Calculated properties

Formula & Space group & Case & Functional & Result & measured \\
\hline
Sc$_{2}$MoGe$_{2}$ & P4/mbm & - & r2SCAN & mean Bader charge on scandium atoms 1.53 e; mean Bader charge on molybdenum atoms -0.30 e; mean Bader charge on germanium atoms -1.38 e & - \\
orthorhombic SnSe & Pnma & +1.12% shear strain between [010] and [001] & r2SCAN+rVV10 & harmonic mean of the directional hole effective masses 0.316 m₀; energy relative to the unstrained structure 0.368 meV/atom; σ$_{shear}$ 0.384 GPa & unstrained SnSe (Pnma): hole mass 0.35 m_e (photoemission) \\